Reported measurements

When Ag3AsS3 (C2/c, 56 atoms per cell, diffraction) is measured, the cell volume is 1206 Å³. When BiH16C4N2Cl5 (Aea2, Z = 8, 90 K, diffraction) is measured, the cell volume is 2850 Å³. When Mn3InN (Pm-3m, 5 atoms per cell, 295 K) is measured, the cell volume is 65.41 Å³. When TbGe2Ru2 (I4/mmm, Z = 2, diffraction) is measured, the cell volume is 175.5 Å³. Researchers measured ErAl20Cr2 (Fd-3m, Z = 8, diffraction) and found that its cell volume is 3047 Å³. Researchers measured BaO (rock salt, Fm-3m, 8 atoms per cell, powder, 300 K) and found that its cell volume is 169.7 Å³. When B2W (P63/mmc, 12 atoms per cell, diffraction) is measured, the cell volume is 107 Å³. Researchers measured RuS2 (pyrite type, Pa-3, Z = 4, X-ray diffraction) and found that its cell volume is 176.7 Å³. When YB2Ir2 (Fddd, Z = 8, diffraction) is measured, the cell volume is 576 Å³. When Li3PO4 (Pmn21, Z = 2) is measured, the cell volume is 155.1 Å³. Researchers measured Sc7As3 (tetragonal, I4/mcm, 80 atoms per cell, X-ray diffraction) and found that its cell volume is 1659 Å³. Researchers measured SmBPd3 (Pm-3m, Z = 1, diffraction) and found that its cell volume is 71.78 Å³. When CoGa3 (tetragonal, P42/mnm, Z = 4) is measured, the cell volume is 249.6 Å³. When K5V3F14 (chiolite type, tetragonal, P4/mnc, Z = 2, single crystal, 298 K, X-ray diffraction) is measured, the cell volume is 687.8 Å³. When PrCuSi (P63/mmc, 6 atoms per cell, diffraction) is measured, the cell volume is 122.1 Å³. Researchers measured ZnPd (P4/mmm, 2 atoms per cell, diffraction) and found that its cell volume is 28.12 Å³. Researchers measured CdSnO3 (ilmenite, R-3, hexagonal axes, 30 atoms per cell) and found that its cell volume is 385.6 Å³. When NaCoPO4 (P21/c, Z = 4, 150 K, diffraction) is measured, the cell volume is 385.1 Å³. When SnH8C2I3N (Pna21, Z = 4, diffraction) is measured, the cell volume is 1066 Å³. When CdB2F8 (Pbca, 88 atoms per cell, 293 K, diffraction) is measured, the cell volume is 1056 Å³. Researchers measured Cu3SnS4 (tetragonal, I-42m, Z = 2) and found that its cell volume is 311.4 Å³. Researchers measured K3WS3ClO (Pca21, 36 atoms per cell, diffraction) and found that its cell volume is 977.4 Å³. Researchers measured SiC (3C, F-43m, Z = 4) and found that its cell volume is 82.71 Å³. When CH3ON5 (P-1, 20 atoms per cell, 298 K, diffraction) is measured, the cell volume is 175.4 Å³.